According to PET-OMAD-S (machine-learned potential), Ga2AlBN4 [P3m1] has an enthalpy of formation of -0.8 eV atom⁻¹. At the r2SCAN+rVV10 level, LiBe₂(BO₃)F₂ [R32, #155] shows an enthalpy of formation of -2.9 eV atom⁻¹. According to r2SCAN, CaLa₄Ti₄O₁₅ [P3̄c1, #165] has an enthalpy of formation of -3.6 eV atom⁻¹. At the r2SCAN level, ordered LuCd₀.₅Zn₀.₅ [Fm3̄m, #225] shows an enthalpy of formation of -0.3 eV atom⁻¹. According to r2SCAN, RbPt₄P [P1̄, #2] (spin-unpolarized) has an enthalpy of formation of -0.3 eV atom⁻¹. According to r2SCAN+U, K₂MnTiCl₆ [Pmc2₁, #26] has an enthalpy of formation of -2.0 eV atom⁻¹. According to PBEsol, NdAsO₄ [I4₁/amd, #141] has an enthalpy of formation of -2.4 eV atom⁻¹. At the PBE level, Ti₂WVO₈ [Cm, #8] (remark: doubtful: it includes the strain energy of another functional's geometry) shows an enthalpy of formation of -2.6 eV atom⁻¹. According to r2SCAN+rVV10, AgAlGeSe₄ [I4̄, #82] has an enthalpy of formation of -0.5 eV atom⁻¹. At the r2SCAN+U level, ordered Mg₀.₅Zn₀.₅Fe₂O₄ [R3m, #160] shows an enthalpy of formation of -1.9 eV atom⁻¹. At the r2SCAN level, PON [P1, #1] shows an enthalpy of formation of -1.3 eV atom⁻¹. Experiment gives PON (alloy, I-42d) a formation enthalpy of -371.7 kJ/mol, or -1.284 eV/atom (298 K, high-temperature solution calorimetry in sodium molybdate melt). At the PBEsol level, TiNbN2 [P-3m1] shows an enthalpy of formation of -1.6 eV atom⁻¹.